DFT results

According to revPBE, wurtzite MgS (P63mc) has a calculated electronic band gap of 3.51 eV. At the DFT (r2SCAN) level, Ir2ThSi2 (I4/mmm) shows a calculated electronic band gap of 0.00 eV. In experiments on Ir2ThSi2 (P4/nmm), the band gap is 0 eV (a metal, no gap). At the hybrid DFT (HSE06) level, β-sodium azide shows a calculated electronic band gap of 5.34 eV. According to optB88-vdW, K2AuSbCl6 (Fm-3m) (on the lattice of K2AgSbCl6) has a calculated electronic band gap of 0.16 eV. At the DFT (r2SCAN) level, Ta3Sn2KO10 (P4/mmm) shows a calculated electronic band gap of 1.77 eV. At the LDA (VWN) level, ordered TiNiGe0.25Si0.75 (Pm) shows a calculated electronic band gap of 0.00 eV. At the HSE06@PBE level, Zn3Hg2CdSe6 (Cm) shows a calculated electronic band gap of 1.08 eV. According to HSE03, ordered Sn0.5Si0.5O2 (Cmmm) has a calculated electronic band gap of 3.69 eV. At the DFT (r2SCAN) level, InSbTe2 (R-3m) shows a calculated electronic band gap of 0.00 eV. At the DFT-PBEsol level, rocksalt lead selenide (Fm-3m) shows a calculated electronic band gap of 0.17 eV. As measured, it has a band gap of 0.26 eV (rocksalt, direct). At the hybrid DFT (HSE06) level, Na5Ag2Cl7 (I4/mmm) shows a calculated electronic band gap of 3.33 eV. According to PBEsol+D3, ordered Mg0.5Zn0.5O (P3m1) (+4.5% axial strain along [0001] at fixed cross-section) has a calculated electronic band gap of 1.71 eV. Experiment gives Mg0.5Zn0.5O (alloy) a band gap of 4.5 eV (film, metastable solid solution). According to DFT-PBEsol, LaIr2Ge2 (I4/mmm) has a calculated electronic band gap of 0.00 eV. Experiment gives LaIr2Ge2 (P4/nmm) a band gap of 0 eV (a metal, no gap). According to DFT (LDA), Al4AsN3 (P-43m) has a calculated electronic band gap of 0.00 eV. According to GW (G₀W₀@PBE), zincblende zinc selenide (under an applied pressure of 3 GPa) has a calculated electronic band gap of 2.60 eV. In experiments on ZnSe (F-43m) at ambient pressure, the band gap is 2.7 eV (bulk). At the PBEsol+D3 level, SnPbK2Br6 (P4/mmm) (under an applied pressure of 2 GPa) shows a calculated electronic band gap of 0.51 eV.